Computed values

| Crystal | Symmetry | Theory | Remark | Result | lab value |
|---|---|---|---|---|---|
| ZnAs | Cm | DFT-HSE06 | - | calculated band gap Eg 0.00 eV | ZnAs (Pbca): band gap = 0.9 eV (diffuse reflectance) |
| I4/mmm NbGa3(001) on C2/c Bi2Ti4O11(100) | - | r2SCAN+rVV10 | this method failed a lab check: work of separation | work of separation W_sep 0.56 J m⁻² | - |
| elpasolite (NH4)2NaCrF6 | - | r2SCAN+U | - | depth of the other spin channel's band edge below the valence band maximum 2.23 eV; opposite-spin CBM relative to the overall CBM 0.81 eV | - |
| P63/mmc MoS2(0001) on Cmcm CaPtO3(010) | - | r2SCAN+rVV10 | - | work of separation W_sep 0.71 J m⁻²; shortest interatomic distance across the interface 2.82 Å; interface dipole Δ 2.81 eV | - |